optB88-vdW predicts that tetragonal Al2CuAgTe4 in I-42m has a volume of 29.5 Å³ per atom.

r²SCAN predicts that hexagonal BiSnSc4N2 in P-6m2 has a plasma frequency of 4.35 eV, a rms Fermi velocity of 4.96 ×10⁵ m/s, a resistivity times mean free path of 14.5 ×10⁻¹⁶ Ω m², a lowest plasma frequency of 1.86 eV, a highest plasma frequency of 5.16 eV and a resistivity times mean free path along best axis of 10.6 ×10⁻¹⁶ Ω m².

r2SCAN shifted to the HSE06 gap gives AgCu6VMo5O24 in P1 a calculated onset above band gap of 0.03 eV, an onset of direct absorption at 10 per μm of 2.45 eV, a direct absorption at 589 nm of 0.00 per μm and an efficiency of an ideal solar cell 0.5 μm thick by direct absorption of 12.4 %.

vdW-DF-cx gives tetragonal AlAg2MgBa in I-4m2 (+1% axial strain in the [110] direction) a density of states within about 0.2 eV of the Fermi level of 0.551 states/eV per atom.

r2SCAN+rVV10 gives cubic Bi3In4Sb in P-43m a net moment of 0.00 μB per atom.

r2SCAN+rVV10 gives La3Te2S in P-3m1 (remark: metallic, and in good metals electrons carry most of the heat) an electronic thermal conductivity by Wiedemann Franz at 300 K (r2SCAN) of 16 W/(m K), a bulk over shear modulus of 2.19, a longitudinal sound speed of 4.13 km/s, a transverse sound speed of 2.20 km/s, a mean sound speed of 2.46 km/s, a Debye temperature of 234 K and a minimum lattice thermal conductivity of 0.48 W/(m K).

r2SCAN+rVV10 predicts that rhombohedral SnAuLaS in R-3m has an elastic constant (C11) of 101 GPa, an elastic constant (C12) of 82.2 GPa, an elastic constant (C13) of 37.3 GPa, an elastic constant (C33) of 104 GPa and an elastic constant (C14) of -0.1 GPa.

r2SCAN+U predicts that rhombohedral UAg2Br6 in R-3 has a band centre from the valence band top (filled shells, Br 4p) of -2.26 eV.

r2SCAN with spin–orbit coupling predicts that tetragonal PdNaPS4 in I4/mcm (remark: The undoped crystal's own electrons and holes change the coefficient by 10 μV/K or more up to 10¹⁸ per cm³ at 900 K, and the second set's often at heavier doping and lower temperature too. Those values hang on the gap, and on giving electrons and holes the same relaxation time. r2SCAN usually makes a gap too narrow. HSE06 gives these bands a gap of 2.25 eV) has a undoped Seebeck coefficient (900 K) of -457 μV/K.

r2SCAN+rVV10 predicts that CaYIn2Te4 in P2/m has a field gradient Vzz (Ca) of -0.41 ×10²¹ V/m², a field gradient's asymmetry (Ca) of 0.60, a quadrupole coupling size (Ca) of 0.404 MHz, a highest NQR line (Ca) of 0.083 MHz, a field gradient Vzz (Y) of -1.03 ×10²¹ V/m² and a field gradient's asymmetry (Y) of 0.44.

r2SCAN+rVV10 predicts that orthorhombic ZrNaCsTe3 in Cmcm has a volume of 40.0 Å³ per atom.

PBEsol predicts that gamma-MgH2 in Pbcn has a bulk modulus of 49 GPa. When MgH2 (Pbcn) is measured, the bulk modulus is 44 GPa (295 K).